{"compound": "Ti2TaAl5", "space_group": "Pmmm", "method": "DFT-PBEsol", "Debye characteristic temperature from elastic data [K]": 524.3}
{"compound": "Y2AuZn", "space_group": "P4/mmm", "method": "DFT-HSE06", "Debye characteristic temperature from elastic data [K]": 266.4}
{"compound": "ZrPtSb", "space_group": "Pnma", "method": "DFT-r2SCAN", "remark": "doubtful: it relaxed to a cell whose proportions differ from the given one's by over 8%", "Debye characteristic temperature from elastic data [K]": 203.6}
{"compound": "WOs2Ga", "space_group": "P4/mmm", "method": "DFT-r2SCAN", "Debye characteristic temperature from elastic data [K]": 357.1}
{"compound": "NaGaGeSe4", "space_group": "I-4", "method": "DFT-PBEsol", "Debye characteristic temperature from elastic data [K]": 169.9}
{"compound": "NbIr2Co", "space_group": "Amm2", "method": "PET-OMat-S (machine-learned potential)", "Debye characteristic temperature from elastic data [K]": 410.9}
{"compound": "YPt2Pd", "space_group": "P4/mmm", "method": "DFT-PBEsol", "Debye characteristic temperature from elastic data [K]": 300.7}
{"compound": "LiIrS2", "space_group": "P-3m1", "method": "DFT (LDA)", "Debye characteristic temperature from elastic data [K]": 346.8}
{"compound": "HfWAu8", "space_group": "Cmmm", "method": "DFT-PBEsol", "Debye characteristic temperature from elastic data [K]": 199.8}
{"compound": "SrCa2Te3", "space_group": "P-3m1", "method": "DFT-PBEsol", "Debye characteristic temperature from elastic data [K]": 234.3}
{"compound": "CsYSe2", "space_group": "P-3m1", "method": "DFT-PBEsol", "Debye characteristic temperature from elastic data [K]": 214.5}
{"compound": "SrPtBr6", "space_group": "R-3", "method": "DFT-r2SCAN", "Debye characteristic temperature from elastic data [K]": 147.0}
{"compound": "LaAuGa", "space_group": "Imm2", "method": "PET-OMat-S (machine-learned potential)", "Debye characteristic temperature from elastic data [K]": 218.4}
{"compound": "Pt10InPb", "space_group": "Pmmm", "method": "DFT-PBEsol", "Debye characteristic temperature from elastic data [K]": 216.3}
{"compound": "Sc2Ti2O7", "space_group": "C2/m", "method": "PET-OMAD-S (machine-learned potential)", "Debye characteristic temperature from elastic data [K]": 520.9}
{"compound": "Ga4AlN4As", "space_group": "I-4m2", "method": "DFT-HSE06", "Debye characteristic temperature from elastic data [K]": 523.3}
{"compound": "Zr3Te2Se", "space_group": "R32", "method": "vdW-DF-C09", "Debye characteristic temperature from elastic data [K]": 342.3}
{"compound": "Fe3Ge", "space_group": "Pm-3m", "method": "DFT-PBEsol", "Debye characteristic temperature from elastic data [K]": 430.9}
{"compound": "D022 TiAl3", "method": "DFT-r2SCAN", "Debye characteristic temperature from elastic data [K]": 698.1, "measured": "Debye temperature 681 K (single crystal, 295 K, from elastic constants, ultrasonic velocities)"}
{"compound": "SnCo2SeS2", "space_group": "C2/m", "method": "DFT-PBEsol", "Debye characteristic temperature from elastic data [K]": 342.0}
{"compound": "Cu2Co8Ni", "space_group": "C2/m", "method": "PET-OMat-S (machine-learned potential)", "Debye characteristic temperature from elastic data [K]": 453.6}
{"compound": "Ni2Pd2Sn3", "space_group": "Amm2", "system": "on the lattice of Ni2Cu2Sn3", "method": "DFT-r2SCAN", "Debye characteristic temperature from elastic data [K]": 221.3}
{"compound": "TiAgSn", "space_group": "P6_3/mmc", "method": "DFT-PBEsol", "Debye characteristic temperature from elastic data [K]": 290.1}
{"compound": "In2Sc3P2N3", "space_group": "C2/m", "method": "PET-OMAD-S (machine-learned potential)", "Debye characteristic temperature from elastic data [K]": 434.7}
{"compound": "Hf2Mo2C3N", "space_group": "Pmmm", "method": "DFT-PBEsol", "Debye characteristic temperature from elastic data [K]": 564.7}
{"compound": "TiSi3C4", "space_group": "Amm2", "method": "DFT-r2SCAN", "Debye characteristic temperature from elastic data [K]": 907.0}
{"compound": "CsCuTiSe3", "space_group": "P2_1/m", "method": "PET-OMAD-S (machine-learned potential)", "Debye characteristic temperature from elastic data [K]": 213.0}
{"compound": "AlB2-type VB2", "method": "DFT (LDA)", "Debye characteristic temperature from elastic data [K]": 1183, "measured": "Debye temperature 880 K"}
{"compound": "La4InGa3O12", "space_group": "P-1", "method": "DFT-r2SCAN", "Debye characteristic temperature from elastic data [K]": 475.3}
{"compound": "Ti3V2N4", "space_group": "C2/m", "system": "at 4 GPa", "method": "DFT-r2SCAN", "Debye characteristic temperature from elastic data [K]": 842.3}
{"compound": "MoCrNi", "space_group": "Imma", "method": "PET-OMat-S (machine-learned potential)", "Debye characteristic temperature from elastic data [K]": 464.4}
{"compound": "RhPd2Sn", "space_group": "P4/mmm", "method": "DFT-HSE06", "Debye characteristic temperature from elastic data [K]": 293.9}